[SevenNet-l3i5+D3(BJ) (machine-learned potential)] ordered Hf0.75Ti0.25Se2 [No. 10], neutral hafnium self-interstitial (Hf_i), 24-atom host supercell, chemical potentials taken from the elemental phases: defect formation enthalpy ΔH_f = -1.98 eV
[r²SCAN+rVV10] Cs3 H3 Pd1 [No. 123]: cell volume per atom = 27.5 Å^3/atom
[MACE-MPA-0 (machine-learned potential)] Co1 Mo1 Si4 [No. 123] (remark: without LO-TO splitting): highest optical phonon frequency at Γ = 428 cm-1
[r2SCAN] TlPbTeI [Cmc21]: ε_∞ = 11.60
[LDA] C15 TaV2, (001)-plane biaxial strain: +2%: cell volume per atom = 14.5 Å^3/atom; vs experiment: unstrained TaV2 (Fd-3m): volume = 15.29 Å³/atom (diffraction)
[r2SCAN] rock-salt ScAs [No. 225], pressure: 10 GPa: D(E) averaged from about 0.2 eV below to about 0.2 eV above E_F = 0.111 states/eV per atom
[r2SCAN] ZrCuSiAs-type LaZnAsO [P4/nmm]: D_calc = 6.43 g/cc, formation energy with respect to competing phases = -132 meV atom⁻¹, cohesive energy = 4.86 eV atom⁻¹
[r2SCAN] Al1 B1 P2 [No. 156], [1-100] axis strained by +3%, remaining dimensions unchanged: calculated minimum direct band gap = 1.275 eV
[r2SCAN] Mg2 Pd2 Sn1 [No. 166]: D_calc = 7.28 g/cc, formation energy with respect to competing phases = 55 meV atom⁻¹, cohesive energy = 3.54 eV atom⁻¹, N(E_F) = 0.32 per eV per atom
[r2SCAN] Ba2 Cu1 Se1 [No. 156]: D_calc = 4.72 g/cc, cohesive energy = 3.78 eV atom⁻¹, N(E_F) = 0.334 per eV per atom
[r²SCAN+rVV10] CuIn3SnP4 [R3m]: net spin moment = 0.00 μB/atom
[r²SCAN+rVV10] Br1 O1 Ti1 [No. 59]: D_calc = 4.28 g/cc, formation energy with respect to competing phases = 22 meV atom⁻¹, cohesive energy = 5.50 eV atom⁻¹; vs experiment: density = 4.22 g/cm³ (293 K, pycnometry)
[an independent-particle absorption spectrum (r²SCAN, shifted to G0W0's gap)] ordered GeTe0.5Se0.5 [No. 160], gap: G0W0, wavelength: 1064, thickness: 500: calculated absorption onset relative to the band gap = 0.54 eV, spread of the absorption onset energy E_onset between polarisations = 0.00 eV, abs. coeff. (1064 nm) = 10.95 per μm, maximum theoretical power conversion efficiency (PCE) of a solar absorber layer 500 nm thick = 12.7 %, refractive index at 1064 nm = 5.49, optical birefringence at 1064 nm = 2.076
[r2SCAN] Au1 Cl3 Cs4 [No. 221]: D_calc = 3.93 g/cc, formation energy with respect to competing phases = 23 meV atom⁻¹, cohesive energy = 3.01 eV atom⁻¹
[r2SCAN] Al1 Mn1 Pt2 [No. 139]: D_calc = 13.51 g/cc, formation energy with respect to competing phases = 27 meV atom⁻¹, cohesive energy = 5.45 eV atom⁻¹, N(E_F) = 0.26 per eV per atom
[HSE06] C1 Si6 Sn1 [No. 111] (remark: doubtful: the step to a band edge, which was taken from another method's bands, may not hold here): calculated E_LUMO − E_HOMO = 0.000 eV